Computed values

With r²SCAN, we obtain for HoMnO3 (P63cm) (remark: 4f moments left out; the magnetic order is undecided) a largest local moment of 3.17 μB, a magnetic polarization J of 0.26 T and an energy gain of the FM state over the most stable alternative spin configuration of -46 meV per magnetic atom. With r²SCAN, we obtain for orthorhombic Li2Mn3CuP3 (Pmmn) a largest local moment of 3.40 μB, a magnetic polarization J of 0.00 T, a magnitude of the spin polarisation of the Fermi-level density of states of 0.0 % and an energy gain of the FM state over the most stable alternative spin configuration of -238 meV per magnetic atom. With r²SCAN, we obtain for orthorhombic Y5Fe2Te2 (Cmcm) a largest local moment of 2.37 μB, a magnetic polarization J of 0.00 T, a magnitude of the spin polarisation of the Fermi-level density of states of 0.0 % and an energy gain of the FM state over the most stable alternative spin configuration of -11 meV per magnetic atom. Calculations on rhombohedral CaNi3 (R-3m) with r²SCAN+rVV10 yield a largest local moment of 0.50 μB, a magnetic polarization J of 0.21 T and a magnitude of the spin polarisation of the Fermi-level density of states of 52 %. Calculations on cubic MnNi6CuH2 (Fm-3m) with r²SCAN yield a largest local moment of 3.73 μB, a magnetic polarization J of 0.79 T, a magnitude of the spin polarisation of the Fermi-level density of states of 59 % and an energy gain of the FM state over the most stable alternative spin configuration of 165 meV per magnetic atom. Calculations on GdFe4Ga2Al6 (Immm) with r²SCAN yield a largest local moment of 7.18 μB, a magnetic polarization J of 0.01 T, a magnitude of the spin polarisation of the Fermi-level density of states of 45 % and an energy gain of the FM state over the most stable alternative spin configuration of -15.5 meV per magnetic atom. Calculations on NpMoB4 (Cmmm) with r²SCAN yield a largest local moment of 3.07 μB, a magnetic polarization J of 0.00 T, a magnitude of the spin polarisation of the Fermi-level density of states of 0.0 % and an energy gain of the FM state over the most stable alternative spin configuration of -29 meV per magnetic atom. With r²SCAN+rVV10, we obtain for CrVI6 (Fdd2) a largest local moment of 3.08 μB, a magnetic polarization J of 0.21 T and an energy gain of the FM state over the most stable alternative spin configuration of 6.5 meV per magnetic atom. With r²SCAN+rVV10, we obtain for orthorhombic Mn2O3 (Iba2) a largest local moment of 3.11 μB, a magnetic polarization J of 0.00 T and an energy gain of the FM state over the most stable alternative spin configuration of -79 meV per magnetic atom. Experimentally, Mn2O3 (Pbca) has an ordered moment of 3.5 μB (for Mn, 2 K, neutron powder diffraction). Calculations on KLi2GdN2 (P-3m1) with r²SCAN yield a largest local moment of 6.92 μB, a magnetic polarization J of 0.96 T and an energy gain of the FM state over the most stable alternative spin configuration of 0.0 meV per magnetic atom. Calculations on Fe2Co4ZnAs (P4/mmm) with r²SCAN yield a largest local moment of 3.02 μB, a magnetic polarization J of 1.41 T, a magnitude of the spin polarisation of the Fermi-level density of states of 54 % and an energy gain of the FM state over the most stable alternative spin configuration of 244 meV per magnetic atom. With r²SCAN+U, we obtain for triclinic Fe3TiO6 (P1) a largest local moment of 3.91 μB, a magnetic polarization J of 0.45 T and an energy gain of the FM state over the most stable alternative spin configuration of -126 meV per magnetic atom.